At the PET-OMat-S (machine-learned potential) level, ordered C2Si0.5Ge2.5 (space group Cm) (remark: without LO-TO splitting) shows a maximum zone-center phonon frequency (no LO-TO splitting) of 964 cm⁻¹.
At the PBEsol level, RbLaIn2Cl6 (space group R3) ((10-10) in-plane biaxial strain of +1.6%, no out-of-plane cell relaxation) (remark: without LO-TO splitting) shows a maximum zone-center phonon frequency (no LO-TO splitting) of 237 cm⁻¹.
Experiment gives MgCO3 (R-3c) at ambient pressure a highest zone-centre phonon of 1446 cm⁻¹ (single crystal, Raman). According to PET-OMAD-S (machine-learned potential), calcite-type magnesium carbonate (P = 5 GPa) (remark: without LO-TO splitting) has a maximum zone-center phonon frequency (no LO-TO splitting) of 1458 cm⁻¹.
At the r2SCAN level, CaSnS3 (space group R-3) (remark: without LO-TO splitting) shows a maximum zone-center phonon frequency (no LO-TO splitting) of 337 cm⁻¹.
As measured, unstrained Cu2ZnSnS4 (I-4) has a highest zone-centre phonon of 352 cm⁻¹ (single crystal, polarised Raman scattering). At the PET-OMAD-S (machine-learned potential) level, copper zinc tin sulphide (Cu2ZnSnS4) (space group P-42m) (-1.2% biaxial strain parallel to (001)) (remark: without LO-TO splitting) shows a maximum zone-center phonon frequency (no LO-TO splitting) of 324 cm⁻¹.
According to PBEsol, Y2Sc2AlN5 (space group R3m) (remark: without LO-TO splitting) has a maximum zone-center phonon frequency (no LO-TO splitting) of 640 cm⁻¹.
According to r2SCAN, fergusonite lutetium orthotantalate (space group C2/c) (uniaxial ε_[001] = -1.5%, ε_⊥ = 0) (remark: without LO-TO splitting) has a maximum zone-center phonon frequency (no LO-TO splitting) of 836 cm⁻¹.
At the PBEsol level, FeIr2 (space group C2/m) (remark: not the ground state; without LO-TO splitting) shows a maximum zone-center phonon frequency (no LO-TO splitting) of 264 cm⁻¹.